DFT results

Calculations on MnWO4 [F-43m] with DFT (PBE) yield a maximum atomic magnetic moment μ_max of 3.83 μ_B, a net magnetization of 0.00 T and a min(E_non-FM) − EFM of -27 meV per magnetic atom. In the lab, MnWO4 (P2/c) shows an ordered moment of 4.6 μB (for Mn, at a low temperature, by neutron powder diffraction, on a polycrystal).

With r²SCAN+U, we obtain for Ni2Co3O8 [R-3m, no. 166] a maximum atomic magnetic moment μ_max of 1.67 μ_B, a net magnetization of 0.09 T and a min(E_non-FM) − EFM of -57 meV per magnetic atom.

With r²SCAN+U, we obtain for Yb2Ni2O7 [Fd-3m, no. 227] (remark: the magnetic order is undecided) a maximum atomic magnetic moment μ_max of 0.92 μ_B, a net magnetization of 0.20 T and a min(E_non-FM) − EFM of 2 meV per magnetic atom.

With r2SCAN meta-GGA, we obtain for Ca8CoCu7Sn8 [P3m1, no. 156] (remark: the magnetic order is undecided) a maximum atomic magnetic moment μ_max of 1.80 μ_B, a net magnetization of 0.00 T, a spin polarization ratio at the Fermi energy (absolute value) of 0.0 % and a min(E_non-FM) − EFM of -1 meV per magnetic atom.

Calculations on NaMnNi2P2 [P-3m1, no. 164] with r2SCAN meta-GGA yield a maximum atomic magnetic moment μ_max of 3.50 μ_B, a net magnetization of 0.00 T, a spin polarization ratio at the Fermi energy (absolute value) of 0.0 % and a min(E_non-FM) − EFM of -8 meV per magnetic atom.

Calculations on Li4MnCrN4 [Pmmn, no. 59] with r2SCAN meta-GGA yield a maximum atomic magnetic moment μ_max of 3.49 μ_B, a net magnetization of 0.00 T and a min(E_non-FM) − EFM of -109 meV per magnetic atom.

With r²SCAN+U, we obtain for V2F5 [P-1, no. 2] a maximum atomic magnetic moment μ_max of 2.10 μ_B, a net magnetization of 0.69 T and a min(E_non-FM) − EFM of 2 meV per magnetic atom.

With r2SCAN meta-GGA, we obtain for MnCu4In [F-43m, no. 216] a maximum atomic magnetic moment μ_max of 4.21 μ_B, a net magnetization of 0.59 T, a spin polarization ratio at the Fermi energy (absolute value) of 30 % and a min(E_non-FM) − EFM of 68.1 meV per magnetic atom. When MnCu4In (P63mc) is measured, the ordered moment is 4.5 μB (for Mn, at 22 K, by neutron diffraction).

Calculations on EuZrS3 [Pnma, no. 62] with r2SCAN meta-GGA (remark: the magnetic order is undecided) yield a maximum atomic magnetic moment μ_max of 6.75 μ_B, a net magnetization of 0.00 T, a spin polarization ratio at the Fermi energy (absolute value) of 0.0 % and a min(E_non-FM) − EFM of -2 meV per magnetic atom.

With DFT (PBE), we obtain for CeTiGe [P4/nmm, no. 129] a maximum atomic magnetic moment μ_max of 0.73 μ_B, a net magnetization of 0.12 T and a spin polarization ratio at the Fermi energy (absolute value) of 49 %.

With r²SCAN+U, we obtain for CrTi2O5 [Pmma, no. 51] a maximum atomic magnetic moment μ_max of 2.87 μ_B, a net magnetization of 0.00 T and a min(E_non-FM) − EFM of -186 meV per magnetic atom.

Calculations on Ca2CuUO6 [P2/m, no. 10] with r²SCAN+U yield a maximum atomic magnetic moment μ_max of 0.47 μ_B, a net magnetization of 0.00 T and a min(E_non-FM) − EFM of -35 meV per magnetic atom.

With r²SCAN+rVV10, we obtain for Mn2SiTe4 [P-4m2, no. 115] a maximum atomic magnetic moment μ_max of 4.04 μ_B, a net magnetization of 0.00 T and a min(E_non-FM) − EFM of -479 meV per magnetic atom.

Calculations on MnAs2 [P21/c, no. 14] with r2SCAN meta-GGA yield a maximum atomic magnetic moment μ_max of 3.43 μ_B, a net magnetization of 0.63 T, a spin polarization ratio at the Fermi energy (absolute value) of 50 % and a min(E_non-FM) − EFM of 7 meV per magnetic atom.

With r2SCAN meta-GGA, we obtain for AgCo3CrSe5 [Cm, no. 8] a maximum atomic magnetic moment μ_max of 2.92 μ_B, a net magnetization of 0.00 T and a min(E_non-FM) − EFM of -110 meV per magnetic atom.

Calculations on cubic BaFeO3 with r2SCAN meta-GGA yield a maximum atomic magnetic moment μ_max of 3.29 μ_B, a net magnetization of 0.76 T, a spin polarization ratio at the Fermi energy (absolute value) of 98 % and a min(E_non-FM) − EFM of 14 meV per magnetic atom. As measured, it has a saturation moment per atom of 0.7 μB (cubic perovskite, powder, in a saturating field, magnetisation).

Calculations on CaFe2O5 [Pmmn, no. 59] with r2SCAN meta-GGA yield a maximum atomic magnetic moment μ_max of 2.76 μ_B, a net magnetization of 0.00 T and a min(E_non-FM) − EFM of -71 meV per magnetic atom.

Calculations on Ba3ZrRuO7 [I4mm] with r2SCAN meta-GGA (remark: the magnetic order is undecided) yield a maximum atomic magnetic moment μ_max of 1.22 μ_B, a net magnetization of 0.14 T, a spin polarization ratio at the Fermi energy (absolute value) of 89 % and a min(E_non-FM) − EFM of 0.0 meV per magnetic atom.

With r2SCAN meta-GGA, we obtain for copper iron selenide [P-42m, no. 111] a maximum atomic magnetic moment μ_max of 3.29 μ_B, a net magnetization of 0.00 T and a min(E_non-FM) − EFM of -373 meV per magnetic atom.

Calculations on γ-iron orthosilicate with r²SCAN+U yield a maximum atomic magnetic moment μ_max of 3.50 μ_B, a net magnetization of 0.00 T and a min(E_non-FM) − EFM of -6 meV per magnetic atom. As measured, Fe2SiO4 (olivine, Pnma) has an ordered moment of 4.27 μB (for Fe, 40 K, neutron powder diffraction).

Calculations on NaCrSn2Se6 [P-31m] with r²SCAN+rVV10 yield a maximum atomic magnetic moment μ_max of 2.88 μ_B, a net magnetization of 0.00 T and a min(E_non-FM) − EFM of -29.9 meV per magnetic atom.

With r2SCAN meta-GGA, we obtain for AlCrVSe4 [Pmc21, no. 26] a maximum atomic magnetic moment μ_max of 2.95 μ_B, a net magnetization of 0.00 T and a min(E_non-FM) − EFM of -52 meV per magnetic atom.

Calculations on KCuCrS3 [Cmcm, no. 63] with r2SCAN meta-GGA yield a maximum atomic magnetic moment μ_max of 2.72 μ_B, a net magnetization of 0.21 T, a spin polarization ratio at the Fermi energy (absolute value) of 77 % and a min(E_non-FM) − EFM of 2 meV per magnetic atom.

Calculations on double perovskite Ba2MgOsO6 with r2SCAN meta-GGA yield a maximum atomic magnetic moment μ_max of 0.90 μ_B, a net magnetization of 0.18 T, a spin polarization ratio at the Fermi energy (absolute value) of 100 % and a min(E_non-FM) − EFM of 20 meV per magnetic atom.

Calculations on thallium nickelate [R3, no. 146] with r²SCAN+U yield a maximum atomic magnetic moment μ_max of 1.53 μ_B, a net magnetization of 0.21 T and a min(E_non-FM) − EFM of 21 meV per magnetic atom.

With r²SCAN+rVV10, we obtain for Mn2IBrCl2 [R3m, no. 160] a maximum atomic magnetic moment μ_max of 4.48 μ_B, a net magnetization of 0.00 T and a min(E_non-FM) − EFM of -1 meV per magnetic atom.

With r2SCAN meta-GGA, we obtain for Ba4Fe3ZrO12 [Im-3] a maximum atomic magnetic moment μ_max of 3.04 μ_B, a net magnetization of 0.54 T and a min(E_non-FM) − EFM of 9 meV per magnetic atom.

Calculations on Rb3PdP [Cmcm, no. 63] with r²SCAN+rVV10 yield a maximum atomic magnetic moment μ_max of 0.02 μ_B, a net magnetization of 0.03 T and a spin polarization ratio at the Fermi energy (absolute value) of 4 %.

Calculations on Ba3Gd2WO9 [P-3m1] with r²SCAN+U (remark: the magnetic order is undecided) yield a maximum atomic magnetic moment μ_max of 6.80 μ_B, a net magnetization of 0.68 T and a min(E_non-FM) − EFM of 0.0 meV per magnetic atom.

With r²SCAN+rVV10, we obtain for MnZn2As2 [Pmmn, no. 59] a maximum atomic magnetic moment μ_max of 3.91 μ_B, a net magnetization of 0.00 T and a min(E_non-FM) − EFM of -440 meV per magnetic atom.

Calculations on LiCoPdF6 [P-31c, no. 163] with r2SCAN meta-GGA yield a maximum atomic magnetic moment μ_max of 3.00 μ_B and a net magnetization of 0.24 T.

Calculations on Nb3Mn8Zn2Al3 [I4/mmm, no. 139] with r2SCAN meta-GGA yield a maximum atomic magnetic moment μ_max of 3.37 μ_B, a net magnetization of 1.10 T, a spin polarization ratio at the Fermi energy (absolute value) of 6 % and a min(E_non-FM) − EFM of 104.8 meV per magnetic atom.